| Crystal | Space group | System | Theory | Remark | Result | measured |
|---|---|---|---|---|---|---|
| TlSr2NbO6 | P21/c | - | DFT-r2SCAN | - | m_e* (DOS) 0.49 mₑ; conduction band effective density of states N_c at 300 K 8.5e+18 cm⁻³; energy of the next conduction band above the lowest one 0.00 eV; hole effective mass 2.1 mₑ; hole density-of-states effective mass 4.5 mₑ; hole effective density of states (Nv) at 300 K 2.4e+20 cm⁻³ | - |
| monoclinic zirconia | - | - | revPBE+D3 | - | a-axis length 5.129 Å; cell parameter along the b axis 5.249 Å; cell parameter along the c axis 5.290 Å; lattice angle β 99.15 degrees | a = 5.147, b = 5.205, c = 5.319 Å (powder XRD, on the paper's own axes) |
| orthorhombic Mn3AlAs3 | Pnma | - | r2SCAN+rVV10 | - | maximum on-site magnetic moment 4.25 μ_B; saturation magnetic polarisation J_s 0.00 T; magnetic energy difference ΔE = E_other − E_FM (lowest-energy other order) -195 meV per magnetic atom | - |
| rhombohedral NiCu (10-11) | R-3m | 8.5 Å film | DFT-HSE06 | - | electronic DOS in a window of about ±0.2 eV centered on the Fermi energy 0.264 states/eV per atom; degree of spin polarisation around E_F -14.37 %; largest on-site spin moment 0.988 μ_B | - |
| Ba3Sb2O | Pbam | - | r2SCAN+SOC | The undoped crystal's own electrons and holes change the coefficient by 10 μV/K or more up to 10¹⁸ per cm³ at 600 K and up to 10¹⁹ at 900 K, and the second set's often at heavier doping and lower temperature too. Those values, of which some even have their sign reversed, hang on the gap, and on giving electrons and holes the same relaxation time. r2SCAN usually makes a gap too narrow. HSE06 gives these bands a gap of 0.90 eV | conductivity-to-relaxation-time ratio (undoped, a direction, 300 K) 8.9e-06 ×10¹⁸ per Ω m s; conductivity-to-relaxation-time ratio (undoped, a direction, 600 K) 0.011 ×10¹⁸ per Ω m s; conductivity-to-relaxation-time ratio (undoped, a direction, 900 K) 0.15 ×10¹⁸ per Ω m s; undoped electrical conductivity over relaxation time along the b axis at 300 K 2.1e-05 ×10¹⁸ per Ω m s; undoped electrical conductivity over relaxation time along the b axis at 600 K 0.025 ×10¹⁸ per Ω m s; undoped electrical conductivity over relaxation time along the b axis at 900 K 0.29 ×10¹⁸ per Ω m s | - |
| cubic ZnBe3Se4 | P-43m | CB electrons | r2SCAN+SOC | - | Seebeck coefficient at 300 K and a carrier concentration of 1e+18 cm⁻³ -494 uV/K; Seebeck coefficient at 300 K and a carrier concentration of 1e+19 cm⁻³ -298 uV/K; Seebeck coefficient at 300 K and a carrier concentration of 1e+20 cm⁻³ -122 uV/K; Seebeck coefficient at 300 K and a carrier concentration of 1e+21 cm⁻³ -31 uV/K | - |
| monoclinic Nb2PdS5 | C2/m | - | DFT-r2SCAN | - | DOS at the Fermi level 0.26 per eV per atom | - |
| monoclinic SiTe2 (silicon ditelluride) | P21/c | - | HSE06+D3 | - | computed energy gap 1.6 eV | - |